DFT results

MgCoAu (space group Amm2) by SevenNet-0 (machine-learned potential) -> Hill-averaged shear modulus G_H 24.51 GPa, VRH-averaged elastic modulus E 67.50 GPa
ordered Sc0.5In0.5N (space group P3m1, #156) by MACE-MPA-0 (machine-learned potential) -> Hill-averaged shear modulus G_H 44.62 GPa, VRH-averaged elastic modulus E 118.0 GPa, elastic tensor component C11 187.0 GPa, elastic tensor component C12 96.29 GPa, elastic tensor component C13 73.37 GPa, elastic tensor component C33 146.8 GPa
α-elemental tin (space group Fd-3m, #227) by PET-OMAD-S (machine-learned potential) -> Hill-averaged shear modulus G_H 18.45 GPa, VRH-averaged elastic modulus E 48.26 GPa, elastic tensor component C11 57.79 GPa, elastic tensor component C12 33.83 GPa, elastic tensor component C44 24.65 GPa, isotropic Poisson ratio (VRH) 0.308 [experimental value: C11 = 69 GPa (inelastic neutron scattering), C12 = 29 GPa (diamond), C44 = 36.2 GPa (gray tin); Sn (I41/amd): Young's modulus = 55 GPa (298 K); Sn (beta (white tin), I41/amd): Poisson's ratio = 0.33; Sn (β, I41/amd): shear modulus = 18 GPa]
TaTiMo2 (space group Fm-3m, #225) by PET-MAD-S 1.6 (machine-learned potential) -> Hill-averaged shear modulus G_H 47.33 GPa, VRH-averaged elastic modulus E 130.1 GPa, elastic tensor component C11 251.9 GPa, elastic tensor component C12 133.8 GPa, elastic tensor component C44 40.81 GPa, isotropic Poisson ratio (VRH) 0.375
W3Ta (space group P4_2/mmc, #131) by EAM (force field) -> Hill-averaged shear modulus G_H 110.7 GPa, VRH-averaged elastic modulus E 287.9 GPa, elastic tensor component C11 436.4 GPa, elastic tensor component C12 128.3 GPa, elastic tensor component C13 137.6 GPa, elastic tensor component C33 488.4 GPa
MgGeN2 (space group P3m1), +1.5% biaxial strain in the (0001) plane by DFT-PBEsol -> Hill-averaged shear modulus G_H 69.21 GPa, VRH-averaged elastic modulus E 175.2 GPa, elastic tensor component C11 225.3 GPa, elastic tensor component C12 83.81 GPa, elastic tensor component C13 62.60 GPa, elastic tensor component C33 253.3 GPa
YRu3B2 (space group P6/mmm) by PET-OMAD-S (machine-learned potential) -> Hill-averaged shear modulus G_H 97.38 GPa, VRH-averaged elastic modulus E 255.4 GPa, elastic tensor component C11 345.5 GPa, elastic tensor component C12 191.1 GPa, elastic tensor component C13 144.7 GPa, elastic tensor component C33 381.1 GPa
RbInSe2 (rubidium indium selenide) (space group R-3m, #166) by PET-OMAD-S (machine-learned potential) -> Hill-averaged shear modulus G_H 17.67 GPa, VRH-averaged elastic modulus E 46.04 GPa, elastic tensor component C11 61.20 GPa, elastic tensor component C12 30.90 GPa, elastic tensor component C13 24.31 GPa, elastic tensor component C33 68.23 GPa
rutile titanium(IV) oxide by rigid-ion Morse (force field) -> Hill-averaged shear modulus G_H 131.7 GPa, VRH-averaged elastic modulus E 331.0 GPa, elastic tensor component C11 348.1 GPa, elastic tensor component C12 160.4 GPa, elastic tensor component C13 144.8 GPa, elastic tensor component C33 456.6 GPa [experimental value: shear modulus = 113.6 GPa (rutile, 298 K), Young's modulus = 273 GPa (density 4200 kg/m3, read from graph), C11 = 273 GPa (rutile, single crystal, 293 K), C12 = 173.3 GPa (rutile, single crystal), C13 = 149.57 GPa (rutile, single crystal, 298 K), C33 = 480 GPa]
GaBP2 (space group P3m1, #156) by PET-OMAD-S (machine-learned potential) -> Hill-averaged shear modulus G_H 66.99 GPa, VRH-averaged elastic modulus E 166.2 GPa, elastic tensor component C11 182.8 GPa, elastic tensor component C12 69.42 GPa, elastic tensor component C13 41.86 GPa, elastic tensor component C33 298.5 GPa
AlB2 (space group P6/mmm) by PET-OMAD-S (machine-learned potential) -> Hill-averaged shear modulus G_H 104.8 GPa, VRH-averaged elastic modulus E 264.5 GPa, elastic tensor component C11 564.4 GPa, elastic tensor component C12 97.28 GPa, elastic tensor component C13 -0.44 GPa, elastic tensor component C33 394.0 GPa [experimental value: Young's modulus = 500 GPa (single crystal, platelets, tensile, in platelet plane)]
Cs2SnBr2Cl4 (space group I4/mmm, #139) by PET-OMat-S (machine-learned potential) -> Hill-averaged shear modulus G_H 4.15 GPa, VRH-averaged elastic modulus E 10.61 GPa, ω_max(Γ) of the simulation cell 272.3 cm-1, isotropic Poisson ratio (VRH) 0.280, longitudinal wave velocity of the polycrystalline aggregate 1.974 km s⁻¹, polycrystalline transverse sound velocity 1.091 km s⁻¹